{"formula": "PtSnTe", "sg": "Pbca", "xc": "r2SCAN+rVV10", "net magnetic moment μ [μB per atom]": 0.00}
{"formula": "W4Ni2C", "sg": "Fd-3m", "case": "(111) surface", "xc": "RPBE", "H adsorption energy (RPBE) [eV]": -0.75}
{"formula": "Ge4Ru2Sm3", "sg": "C2/m", "xc": "r2SCAN", "Tc (μ* = 0.10, no 4f moments) [K]": 0.79, "Tc (μ* = 0.16, no 4f moments) [K]": 0.14}
{"formula": "Zr4InSi", "sg": "P4/mcc", "xc": "r2SCAN", "Zr 4d orbital occupancy per atom": 3.1, "centre of gravity of the occupied Zr 4d states with respect to the Fermi energy [eV]": -1.17, "In 5s orbital occupancy per atom": 1.1, "centre of gravity of the occupied In 5s states with respect to the Fermi energy [eV]": -5.97, "In 5p orbital occupancy per atom": 2.5, "centre of gravity of the occupied In 5p states with respect to the Fermi energy [eV]": -2.16}
{"formula": "cubic SrMg(100) with a hexagonal Sm(0001) overlayer", "xc": "r2SCAN+rVV10", "work of separation [J/m2]": 1.63, "shortest nearest-neighbour distance across the interface [Å]": 3.13, "contact potential difference Φ(film) − Φ(substrate) [eV]": 0.09}
{"formula": "LaSe2", "sg": "P21/c", "case": "hole carriers", "xc": "r2SCAN+SOC", "remark": "The undoped crystal's own electrons and holes change the coefficient by 10 μV/K or more up to 10¹⁸ per cm³ at 600 K and up to 10¹⁹ at 900 K, and the second set's often at heavier doping and lower temperature too. Those values hang on the gap, and on giving electrons and holes the same relaxation time. r2SCAN usually makes a gap too narrow. HSE06 gives these bands a gap of 0.66 eV", "S at carrier concentration 1e+18 cm⁻³ and T = 600 K [μV K⁻¹]": 454, "S at carrier concentration 1e+19 cm⁻³ and T = 600 K [μV K⁻¹]": 423, "S at carrier concentration 1e+20 cm⁻³ and T = 600 K [μV K⁻¹]": 228, "S at carrier concentration 1e+21 cm⁻³ and T = 600 K [μV K⁻¹]": 48}
{"formula": "LuMnO3", "sg": "Pnma", "xc": "r2SCAN+U", "max. atomic moment [Bohr magnetons]": 3.34, "magnetisation μ0M [T]": 0.85, "lowest energy among non-FM spin configurations, referenced to FM [meV per magnetic atom]": 4, "expt.": "ordered moment = 3.37 μB (for Mn, 8 K, neutron powder diffraction)"}
{"formula": "clinopyroxene GeMgO3", "sg": "C2/c", "case": "hole carriers", "xc": "r2SCAN+SOC", "S at carrier concentration 1e+18 cm⁻³ and T = 900 K [μV K⁻¹]": 792, "S at carrier concentration 1e+19 cm⁻³ and T = 900 K [μV K⁻¹]": 593, "S at carrier concentration 1e+20 cm⁻³ and T = 900 K [μV K⁻¹]": 395, "S at carrier concentration 1e+21 cm⁻³ and T = 900 K [μV K⁻¹]": 199}
{"formula": "AlRbS4Th", "sg": "P21/m", "xc": "r2SCAN+rVV10", "Al NQCC (absolute value) [MHz]": 4.93, "highest-frequency Al NQR line [MHz]": 1.44, "principal EFG component Vzz at the Th site [×10²¹ V/m²]": 33.3, "EFG asymmetry parameter η at the Th site": 0.68, "Th NQCC (absolute value) [MHz]": 2503, "highest-frequency Th NQR line [MHz]": 698}
{"formula": "ordered Mg2In0.5Ga2.5", "sg": "P4/mmm", "xc": "r2SCAN", "real relative permittivity (n² − k²) at 633 nm": -33, "imaginary part of the dielectric constant at a wavelength of 633 nm": 22}
{"formula": "AgCl6CsOs", "sg": "C2", "case": "recoil-free γ-ray resonance absorption by osmium-189", "xc": "r2SCAN+rVV10", "Os isomer shift relative to a ¹⁸⁹Ir source [mm/s]": 1.00}
{"formula": "C6K2N6Pt", "sg": "P-31m", "case": "conduction electrons", "xc": "HSE06+SOC", "remark": "The electrons are so heavy that they may hop rather than move in bands, which the calculation assumes", "S at carrier concentration 1e+18 cm⁻³ and T = 600 K [μV K⁻¹]": -789, "S at carrier concentration 1e+19 cm⁻³ and T = 600 K [μV K⁻¹]": -591, "S at carrier concentration 1e+20 cm⁻³ and T = 600 K [μV K⁻¹]": -392, "S at carrier concentration 1e+21 cm⁻³ and T = 600 K [μV K⁻¹]": -188}
{"formula": "C3H10Cl2N2", "sg": "P21/c", "xc": "r2SCAN+rVV10", "mean atomic volume [A^3/atom]": 9.3, "expt.": "volume = 9.76 Å³/atom (173 K, diffraction)"}
{"formula": "Ba4Ir3NbO12", "sg": "R-3m", "xc": "r2SCAN", "Δa/a (%) per 1% ΔV/V": 0.38, "relative change in cell parameter c (%) for a relative volume change of 1%": 0.24}
{"formula": "C6H2NF5", "sg": "Cc", "xc": "r2SCAN+rVV10", "mean C Bader volume [Å³]": 7.7, "mean H Bader volume [Å³]": 3.3, "mean N Bader volume [Å³]": 16.0, "mean F Bader volume [Å³]": 14.7}
{"formula": "Ni7PtAs2", "sg": "I4/mmm", "xc": "r2SCAN", "modulus of rigidity [GPa]": 54.4, "Young's modulus [GPa]": 149, "Poisson's coefficient ν": 0.37, "calculated density [g/cm^3]": 9.95, "inverse volume compressibility [GPa]": 186, "universal anisotropy index (5G_V/GR + KV/KR − 6)": 1.5}
{"formula": "AgAlTe4Zn2", "sg": "I-42m", "case": "Mg_Al", "xc": "r2SCAN+rVV10 with HSE06 band edges", "acceptor ionization energy (1−/0) [eV]": 0.05, "(1−/0) defect level below the bottom of the conduction band [eV]": 2.03}
{"formula": "Mn2Ru(CN)6", "sg": "P-31m", "xc": "HSE06", "calculated direct band gap [eV]": 4.60}
{"formula": "MgGeBr4", "sg": "C2/m", "xc": "r2SCAN+rVV10", "principal EFG component Vzz at the Mg site [×10²¹ V/m²]": 0.155, "EFG asymmetry parameter η at the Mg site": 0.16, "Mg NQCC (absolute value) [MHz]": 0.744, "highest-frequency Mg NQR line [MHz]": 0.222, "principal EFG component Vzz at the Ge site [×10²¹ V/m²]": 0.86, "EFG asymmetry parameter η at the Ge site": 0.08}
{"formula": "BaZnSn2", "sg": "Cmcm", "xc": "r2SCAN", "principal EFG component Vzz at the Ba site [×10²¹ V/m²]": -2.97, "EFG asymmetry parameter η at the Ba site": 0.56, "Ba NQCC (absolute value) [MHz]": 17.0, "highest-frequency Ba NQR line [MHz]": 8.91, "principal EFG component Vzz at the Zn site [×10²¹ V/m²]": 1.25, "EFG asymmetry parameter η at the Zn site": 0.08}
{"formula": "H8Pd3Sc7", "sg": "P63mc", "xc": "r2SCAN", "remark": "the crystal is unstable", "ΔE for H2 release [eV per molecule]": 0.91}
{"formula": "AsHgSbSr2", "sg": "Cmc21", "case": "ε_biax = +1% in the (001) plane, all other strains zero", "xc": "GW (G0W0 from r2SCAN)", "calculated E_gap [eV]": 0.38}
{"formula": "CuPdRhV", "sg": "P4mm", "xc": "r2SCAN", "V 3d orbital occupancy per atom": 3.7, "centre of gravity of the occupied V 3d states with respect to the Fermi energy [eV]": -2.52, "Rh 4d orbital occupancy per atom": 8.3, "centre of gravity of the occupied Rh 4d states with respect to the Fermi energy [eV]": -3.26, "Pd 4d orbital occupancy per atom": 9.3, "centre of gravity of the occupied Pd 4d states with respect to the Fermi energy [eV]": -3.57}
{"formula": "ordered Sn0.5Ge0.5Te", "sg": "Pm", "xc": "r2SCAN+rVV10", "modulus of rigidity [GPa]": 23, "Young's modulus [GPa]": 57}